Simulation summary

KTlO2 in No. 164
functional: PBEsol on HSE06 bands + SOC
isotropic average of the electron mobility at T = 300 K: 137.4 cm²/(V s)
in-plane (basal) electron mobility at 300 K: 151.3 cm²/(V s)
electron mobility along the c axis at 300 K: 109.6 cm²/(V s)

LiZrNiGa in No. 216
functional: DFT-r2SCAN
G: 81.7 GPa
elastic modulus: 201 GPa
Poisson's ratio (μ): 0.23
ρ: 6.71 g/cc
bulk modulus B: 124 GPa
A^U: 0.26

zinc-blende silver iodide, gap: HSE06
functional: Meep, on r2SCAN with the gap of HSE06
two-pitch best-focus delta of the mask: 13.7 nm
photomask dense-line image contrast: 99.8 %

CaCoNiGe2 in No. 119, -2% (001) biaxial strain
functional: DFT-r2SCAN
V/N: 16.0 A^3/atom

non-crystalline Y40O60, Sc(Y) center, mean of the individual site values
functional: DFT-HSE06
remark: this method failed its lab check; a learned potential made the glass; the carrier often lies away from the defect
donor level (+1/0) above E_v: 0.77 eV
donor level (+1/0) below E_c: 4.43 eV
acceptor level (0/-1) above E_v: 4.82 eV
acceptor level (0/-1) below E_c: 0.37 eV

zinc diarsenide in No. 98
functional: DFT-r2SCAN
maximum longitudinal piezoelectric modulus e: 0.00 C m⁻²
highest longitudinal piezoelectric charge constant d: 0.0 pC/N
max. shear d coefficient: 7.4 pC/N
magnitude of the piezoelectric charge constant under hydrostatic pressure: 0.0 pC/N
max. longitudinal piezo voltage constant g: 0.0 mV m/N
(k_t²)_max: 0.0 %

Y3Ni6Si2 in No. 229
functional: DFT-r2SCAN
spectral reflectance R(λ) at 450 nm: 44 %
spectral reflectance R(λ) at 550 nm: 66 %
spectral reflectance R(λ) at 633 nm: 67 %
spectral reflectance R(λ) at 650 nm: 68 %

Sr3Ga4Sn4 in No. 71
functional: DFT-r2SCAN
imaginary part of the interband dielectric function at 3 eV: 16
imaginary part of the interband dielectric function at 5 eV: 5.8

SrTeV2O8 in No. 12
functional: DFT-PBEsol
median of the energy distribution of optical transitions: 5.563 eV

BaPbNiF6 in P3
functional: DFT-HSE06
largest magnitude of the magnetisation integrated over one Ni-centred atomic sphere: 1.75 μ_B

GaN/a-Al0.8Zn0.2O1.4 interface
functional: r2SCAN with hybrid band edges
remark: a learned potential made the glass
valence band offset ΔE_v (positive if lower in Al0.8Zn0.2O1.4): 1.34 eV

cobalt monoboride in No. 63
functional: vdW-DF-cx
V/N: 7.7 A^3/atom
measured: CoB (Pnma): volume 7.86 Å³/atom (diffraction)